Values from experiment

By experiment, one obtains for CaV3O7 (Pnma, 44 atoms per cell, 150 K, diffraction) a unit cell volume of 571.3 Å³.
Measurements on TlBa2CuO5 (1021, tetragonal, P4/mmm, 9 atoms per cell, ceramic, 298 K, powder x-ray diffraction) yield a unit cell volume of 145.1 Å³.
Measurements on Nb3Sn (Pm-3n, 8 atoms per cell, diffraction) yield a unit cell volume of 147.4 Å³.
By experiment, one obtains for Na3MoCl6 (P-31c, Z = 2, 293 K, diffraction) a unit cell volume of 501 Å³.